DFT results

Formula  Symmetry  Case  Functional  Result  experimental value
NdRu2P2  I4/mmm, No. 139  -  DFT-r2SCAN  reflectance (450 nm) 43 %; reflectance (550 nm) 43 %; reflectance (633 nm) 41 %; reflectance (650 nm) 42 %  -
titanium silicon carbide (Ti3SiC2)  P63/mmc, No. 194  -  rev-vdW-DF2  isotropic shear modulus 143 GPa; isotropic Young's modulus 343 GPa; isotropic Poisson's ratio 0.198; elastic constant C11 372 GPa; elastic constant C12 90.9 GPa; elastic constant C13 106 GPa  shear modulus 139 GPa, Young's modulus 320 GPa (312 MAX phase, ceramic, approximate), Poisson's ratio 0.2 (polycrystal)
Nb2Ni3Co  R-3m, No. 166  at 7.5 gigapascals  DFT-r2SCAN  lowest optical phonon at the zone centre (negative if imaginary) 22.83 cm⁻¹  -
CaZnSbF  P4/nmm, No. 129  hole carriers  HSE06 with spin–orbit coupling  Seebeck coefficient at 300 K (doping 1e+18 per cm³) 466 μV/K; Seebeck coefficient at 300 K (doping 1e+19 per cm³) 272 μV/K; Seebeck coefficient at 300 K (doping 1e+20 per cm³) 133 μV/K; Seebeck coefficient at 300 K (doping 1e+21 per cm³) 56 μV/K  -